First-principles data

HgCd₃Te₄ in P-43m, 300 K / r2SCAN+rVV10 / median free path (heat carriers): 14 nm / median speed (heat carriers): 1.5 km/s / median lifetime (heat carriers): 9.2 ps
La2MnSnO6 in R-3 / r2SCAN+U / quadrupole coupling size (Mn): 16.0 MHz / highest NQR line (Mn): 4.79 MHz / field gradient Vzz (Sn): 1.25 ×10²¹ V/m² / field gradient's asymmetry (Sn): 0.01 / field gradient Vzz (O): 4.59 ×10²¹ V/m² / field gradient's asymmetry (O): 0.49
BaPdSiGe₂ in I4mm / MACE-MPA-0 (machine-learned potential) / lowest optical phonon at the zone centre (negative if imaginary): 92.94 cm⁻¹
La₂Cu₂O₂TeS in P4mm, Zr-for-La substitution (ZrLa), 1b site (0.5, 0.5, 0.27), under growth conditions most favorable to the defect / r2SCAN with HSE06 band edges (remark: further charges may be stable) / formation energy with Fermi level at valence band top (charge 0): 2.06 eV
(01-12) Sc₅Ti₃N₈ surface in R-3m, Sc₃TiN₄ termination above Sc₂Ti₂N₄ / r²SCAN / work function: 2.32 eV
Al₂RuO₆ in Pnma / r²SCAN / volume: 10.3 Å³/atom
Tl₃RbS₂ in P-4m2, at a pressure of 0.5 GPa / r²SCAN / lowest optical phonon at the zone centre (negative if imaginary): -86.60 cm⁻¹
Ta₆MoFe₅ in Cmmm / r²SCAN / net moment: 0.06 μB/atom
GaNdO₃/Si interface / r2SCAN with hybrid band edges (remark: a learned potential made the glass; this method failed its lab check; 4f levels left out) / electron barrier: 1.195 eV / hole barrier: 2.85 eV
C4H10F4GeS2 in P21/c, at 4.5 GPa / r2SCAN+D3(BJ) / lattice constant a: 6.555 Å / lattice constant b: 10.75 Å / lattice constant c: 11.18 Å / density: 2.520 g/cm³ / mean distance to the nearest neighbour: 1.316 Å / shortest distance from C to its first shell of neighbours: 1.081 Å; vs lab value: C4H10F4GeS2 (P21/c): a = 7.115, b = 11.182 Å (single crystal, 120 K, single-crystal X-ray diffraction, on the paper's own axes)
Zr3Cu2Zn3 in P-62m / r²SCAN / unscreened plasma energy of free electrons: 3.10 eV / least unscreened plasma energy over polarisations: 2.00 eV / lowest plasmon: 14.74 eV / plasmonic quality −ε1/ε2 at 633 nm: 0.20 / sunlight absorbed by an opaque piece: 41 % / daylight through a 10 nm film: 23 %
Hf2Ti3C4 in C2/m, (201) surface / r²SCAN / surface energy: 2.51 J/m2
NaBeN in Cmce / PET-OMat-S (machine-learned potential) / lowest optical phonon at the zone centre (negative if imaginary): 80.46 cm⁻¹
(001) CsBH₄ surface in F-43m, thickness t = 3.6 Å / LDA / surface ionization energy: 6.39 eV
TiFeCoGe in F-43m / r2SCAN+SOC / orbital moments (spins along c, Co): 0.035 μB / orbital moments (spins along a, Co): 0.035 μB
Cu₃BiTe₄ in C2/m / PBEsol / lowest optical phonon at the zone centre (negative if imaginary): 19.97 cm⁻¹
Ga3Al5O12 in R3, temperature: 300 / r²SCAN / lattice thermal conductivity in its best direction at 300 K by the Boltzmann equation in r2SCAN: 15.89 W/(m K) / mean lattice thermal conductivity with one isotope of each element at 300 K by the Boltzmann equation in r2SCAN: 13.96 W/(m K) / share of the heat-carrying phonons' scattering that is by four-phonon collisions at 300 K by the Boltzmann equation in r2SCAN: 2.5 % / free path beyond which half of the heat is carried at 300 K by the Boltzmann equation in r2SCAN: 95.1 nm / lattice thermal conductivity along a at 300 K by the Boltzmann equation in r2SCAN: 12.89 W/(m K) / lattice thermal conductivity along b at 300 K by the Boltzmann equation in r2SCAN: 12.89 W/(m K)
ZnHgS2 in Pmc21 / r²SCAN / density: 6.067 g/cm³ / mean distance to the nearest neighbour: 2.392 Å / mean distance from Zn to its 4 nearest neighbours: 2.344 Å / mean distance from Hg to its 4 nearest neighbours: 2.561 Å
K3HoV2O8 in P-3m1, electrons / r2SCAN+SOC / Seebeck coefficient at 900 K (doping 1e+18 per cm³): -769 μV/K / Seebeck coefficient at 900 K (doping 1e+19 per cm³): -571 μV/K / Seebeck coefficient at 900 K (doping 1e+20 per cm³): -374 μV/K / Seebeck coefficient at 900 K (doping 1e+21 per cm³): -185 μV/K
MoB in I41/amd / r²SCAN / phonon-limited resistivity at 300 K: 13.0 μΩ cm; vs lab value: resistivity = 45 μΩ cm (α, tetragonal)
Co2Pt in Immm / r²SCAN / largest atomic moment: 2.10 μB / magnetisation: 1.35 T / size of the spin polarisation at Fermi level: 71 % / lead of parallel spins over the best other order: 125 meV per magnetic atom
U₂N₂S in P-3m1 / r²SCAN / colour CIELAB (L*): 56 / colour CIELAB (a*): 8 / colour CIELAB (b*): 1 / colour CIELAB (C*): 8
Mo2Rh3Pt3 in Pm / r²SCAN / states at the Fermi level: 1.19 per eV per atom
NiMo₀.₅W₀.₅O₄ in P2/c, randomly mixed alloy / r2SCAN+U / mean sizes of spin moments in atomic spheres (Ni): 1.69 μB
AgInSiS4 in I-4, at 600 K / r²SCAN / cubic forces at classical thermal displacements percent of harmonic: 26 / four phonon percent of heat carrying phonons scattering: 36 / tunnelling percent of conductivity: 17
GaTa4Te6Se2 in Imm2 / r2SCAN+rVV10 / other spins edge below the valence band top: 0.29 eV / other spins edge above the conduction band bottom: 0.02 eV
Xe in Im-3m, +1.2% shear, axes [001] and [110] / LDA / computed band gap: 5.78 eV; vs lab value: unstrained Xe (Fm-3m): optical gap = 8.37 eV (n=1 exciton in vacuum-ultraviolet absorption)
Ba6N3I2Cl in P-3m1 / r2SCAN+rVV10 / energy of formation: -1.43 eV/atom
Mg₃MoO₆ in R-3, 300 K / r²SCAN / lattice thermal conductivity (a): 3.4 W/(m K) / lattice thermal conductivity (b): 3.4 W/(m K) / lattice thermal conductivity (c): 3.0 W/(m K)
LaInS₃ in Pnma / HSE06 / computed least direct gap: 2.01 eV / computed band gap with spin-orbit coupling: 1.79 eV
La3MgRh8 in R3m / r²SCAN / states at the Fermi level per eV per atom of its element (La 5d): 0.37 / states at the Fermi level per eV per atom of its element (La 4f): 0.039 / states at the Fermi level per eV per atom of its element (Rh 4d): 0.70
NaBiTe₂ in R-3m / r2SCAN+rVV10 / bulk modulus: 32 GPa